Simulation summary

InPd2Sr2 (C2/c) | r2SCAN+rVV10 | bulk elastic modulus: 58 GPa
GaCuTi2 (P4/mmm) | r2SCAN | bulk elastic modulus: 130 GPa
brannerite-type ZnV2O6 (C2/m) | r2SCAN | bulk elastic modulus: 61 GPa [expt.: bulk modulus = 129 GPa (monoclinic ambient phase, 300 K, high-pressure synchrotron powder XRD)]
Li5NI2 (Immm) | PBEsol | bulk elastic modulus: 25 GPa
CaHf(AsO4)2 (I-4m2) | r2SCAN | bulk elastic modulus: 153 GPa
ScNi5 (Cmmm) | MACE-MPA-0 (machine-learned potential) | bulk elastic modulus: 152 GPa
WMnBa2O8 (I-4) | r2SCAN | bulk elastic modulus: 66 GPa
AuK2H5 (I4mm) | PBEsol+D3 | bulk elastic modulus: 16 GPa
Cu2MgIn2S5 (C2221) | r2SCAN | bulk elastic modulus: 70 GPa
Zn2Mg3Sr (P6/mmm) | r2SCAN | bulk elastic modulus: 40 GPa
ZnMg3Ba4Ge4 (I-42m) | PBEsol | bulk elastic modulus: 36 GPa
GaTeS (P21/c) | PET-OMAD-S (machine-learned potential) | bulk elastic modulus: 42 GPa
La6As2P3S (C2/m) | r2SCAN+rVV10 | bulk elastic modulus: 78 GPa
SnAu2BaGe (P4/nmm) | r2SCAN | bulk elastic modulus: 70 GPa
Sb2AsSe2 (C2/m) | r2SCAN+D4 | bulk elastic modulus: 30 GPa
NbV2Se4 (C2/m) | r2SCAN | bulk elastic modulus: 73 GPa
B2 thallium chloride | revPBE | bulk elastic modulus: 16 GPa [expt.: bulk modulus = 23.6 GPa (cubic, single crystal, 293 K, from single-crystal elastic constants)]
BaPt2Al2 (I4/mmm) | r2SCAN | bulk elastic modulus: 55 GPa
PtS4F (P-1) | r2SCAN+rVV10 | bulk elastic modulus: 24 GPa
PtRhSb2 (P-3m1) | r2SCAN | bulk elastic modulus: 148 GPa
Ba3SrRhO6 (R-3c) | r2SCAN | bulk elastic modulus: 96 GPa
Cr2TmSi2 (I4/mmm) | r2SCAN | bulk elastic modulus: 105 GPa
Ga2Rb2SeTe3 (C2) | PBEsol | bulk elastic modulus: 20 GPa
K5TlBr6 (C2/m) | r2SCAN+rVV10 | bulk elastic modulus: 18 GPa
Co2Fe8Ge (C2/m) | r2SCAN | bulk elastic modulus: 169 GPa
GaK3Cs4As2 (C2/m) | r2SCAN | bulk elastic modulus: 5 GPa
YWO4Br (P-1) | r2SCAN | bulk elastic modulus: 54 GPa
A15 Nb3Si | r2SCAN | bulk elastic modulus: 185 GPa
Sn2AuPd3 (P-3m1) | r2SCAN | bulk elastic modulus: 138 GPa
BiYO2S (P21/m) | r2SCAN | bulk elastic modulus: 88 GPa
Mn3WB4 (Pm) | r2SCAN | bulk elastic modulus: 257 GPa
Ba2Mn2P2O (P63/mmc) | r2SCAN+rVV10 | bulk elastic modulus: 63 GPa